Q: What does DFT (r2SCAN) give for a rhombohedral Fe3 Hf2 Mn1(011̄2) slab (R3̄m) (terminated by a half-occupied layer of MnFe over Hf)?
A: The sphere-integrated magnetic moment of the topmost iron atoms is 2.69 Bohr magnetons, the sphere-integrated magnetic moment of the topmost manganese atoms is 3.59 Bohr magnetons and the sphere-integrated magnetic moment of the topmost hafnium atoms is 0.57 Bohr magnetons.

Task: estimate the r2SCAN+rVV10 result for trigonal C18 Ga3 Li8 (P3m1).
Answer: surface energy weighted by Wulff facet area fractions 0.61 J/m², Wulff area ratio A_{hkl}/A_total for the dominant form 81 %, particle flatness (Wulff model) 8.04, crystal elongation from the Wulff construction 1 and sphericity Ψ of the equilibrium particle shape 0.49

Task: estimate the DFT (r2SCAN) result for monoclinic N3 Y2 Zr2 (C2/m).
Answer: bulk modulus K 158 GPa

Task: estimate the DFT (r2SCAN) result for tetragonal Ba2 Ga3 Pd1 Zn4 (P4̄m2).
Answer: plasma energy 4.28 eV, rms band velocity at the Fermi level 5.86 ×10⁵ m/s, ρ·λ 16.7 ×10⁻¹⁶ Ω m², plasma frequency along the direction where it is lowest 2.98 eV, largest intraband plasma frequency 4.80 eV and resistivity × MFP along the best axis 13.3 ×10⁻¹⁶ Ω m²

Q: What does DFT (r2SCAN) give for a neutral native calcium interstitial in cubic Ca6 Se8 Zr1 (Fm3̄m) (30-atom simulation cell, with respect to the elemental phases)?
A: The formation energy E_f is -1.79 eV.

Task: estimate the r2SCAN+U result for K2AuPuO6 (I4/mmm).
Answer: formation energy from the elements -1.76 eV/atom

Q: What does r2SCAN+rVV10 give for monoclinic Ce1 K3 Se6 Y2 (C2/m)?
A: The elastic modulus c11 is 82.1 GPa, the elastic modulus c12 is 22.5 GPa, the elastic modulus c13 is 23.4 GPa, the elastic modulus c22 is 82.2 GPa, the elastic modulus c23 is 23.5 GPa and the elastic modulus c33 is 61.9 GPa.

Task: estimate the DFT (r2SCAN) result for a tetragonal Nb2 Si1(101) slab (I4/mcm) (7.8 Å slab).
Answer: D(E) averaged from about 0.2 eV below to about 0.2 eV above EF 0.802 states/eV per atom

Task: estimate the DFT (r2SCAN) result for monoclinic Sc1 Ti5 Zn6 (C2/m).
Answer: formation energy from the elements -0.25 eV/atom

Task: estimate the r2SCAN+rVV10 result for monoclinic C₉H₉BrO₃ (P2₁).
Answer: mean atomic volume 10.2 A^3/atom
Measurements on it find a volume of 11.11 Å³/atom (298 K, diffraction).

Task: estimate the HSEsol result for orthorhombic As1 Mg1 P1 Sn1 (I2₁2₁2₁).
Answer: net magnetic moment μ 0.00 μB per atom

Task: estimate the DFT (r2SCAN) result for tetragonal Ge2 Ho2 Sc1 (P4/mbm).
Answer: mass per unit volume 7.71 g/cm3, energy above the lowest-energy combination of other phases 32 meV atom⁻¹ and Fermi-level density of states 0.62 per eV per atom

Q: What does v2-sregTM give for tetragonal Cl2 Co1 O2 Sr2 (I4/mmm)?
A: The net magnetic moment μ is 0.36 μB per atom.

Task: estimate the r2SCAN+rVV10 result for Cs3Li2Br3Cl2 (I4/mmm).
Answer: electron band mass 0.41 m0

Q: What does r2SCAN+rVV10 give for 1L WSSe (S side down) in contact with AuIn₂(111)?
A: The work of separation without relaxation is 0.446 J/m², the interfacial spacing is 2.78 angstrom, the contact work function is 4.21 eV and the vacuum-level shift ΔE_vac upon sheet adsorption is -0.430 eV.

Q: What does r2SCAN + SOC give for hexagonal Cl3 Cs1 V1 (P6₃/mmc)?
A: The m_orb(V) for M ∥ c is -0.023 Bohr magnetons and the orbital moment of V for a-axis magnetisation is -0.021 Bohr magnetons.

Task: estimate the DFT (r2SCAN) result for cubic Ag2 O1 (Fm3̄m).
Answer: mass per unit volume 8.302 g/cm3, mean NN distance 2.469 angstrom, lattice parameter a 5.702 angstrom and average nearest-neighbor distance at the 4-coordinate Ag site 2.469 angstrom
Experimentally, Ag2 O1 (Pn-3m) has a density of 7.143 g/cm³.

Task: estimate the DFT (r2SCAN) result for orthorhombic Ag5 Bi1 S4 (Pmmn).
Answer: computed smallest valence-to-conduction band separation at the same k-point 0.49 eV and computed energy gap including spin-orbit interaction 0.23 eV

Q: What does DFT (r2SCAN) give for tetragonal Cs1 Na2 O4 P1 (I4̄2m)?
A: The electron band mass is 0.46 m0.

Task: estimate the r2SCAN+U result for orthorhombic Mg1 Ni1 O9 P2 Ti1 (Pnma).
Answer: electron band mass 14.00 m0

Task: estimate the DFT (r2SCAN) result for triclinic In2 P2 S2 Se3 Te3 (P1) (remark: doubtful).
Answer: mean electronic dielectric constant ε∞ 7.062 and n_avg (long-wavelength limit, mean over directions) 2.657

Task: estimate the DFT (r2SCAN) result for wurtzite BeTe (P63mc).
Answer: εs 8.0

Q: What does DFT (r2SCAN) give for hexagonal Al1 Sc2 Zn3 (P6₃/mmc)?
A: The mean atoms-in-molecules (AIM) charge on Sc is 1.42 e, the mean atoms-in-molecules (AIM) charge on Zn is -1.01 e and the mean atoms-in-molecules (AIM) charge on Al is 0.20 e.

Task: estimate the DFT (r2SCAN) result for Sc4Ag (C2/m).
Answer: N(EF) 1.06 per eV per atom